DFT (LDA) predicts that C8H10P2 [P2_1/c] (pressure: 4 GPa) has a theoretical band gap of 2.8 eV. PBEsol+DMFT predicts that Ag2FeCuSb2O8 [P-4] has a theoretical band gap of 0.0 eV. DFT-HSE06 predicts that a (010)-oriented CuLa2NiPd surface [P2_1/m] (6.2 Å thick film) has a theoretical band gap of 0.0 eV. DD-RSH-CAM with spin-orbit coupling gives Cl3LiZn [Cmc2_1] a theoretical band gap of 8.2 eV. DFT-HSE06 predicts that rubidium tetrachlorozincate (Rb2ZnCl4) [Pnma] has a theoretical band gap of 6.0 eV. GW (G₀W₀@r²SCAN) predicts that AgPSe3 [C2/m] has a theoretical band gap of 1.6 eV. DFT-HSE06 gives indium gallium zinc oxide (ZnInGaO4) [Imma] a theoretical band gap of 3.4 eV. In the lab, ZnInGaO4 (R-3m) shows a band gap of 3.27 eV (powder, optical gap). DFT-HSE06 gives AlGaN2 [P3m1] a theoretical band gap of 4.2 eV.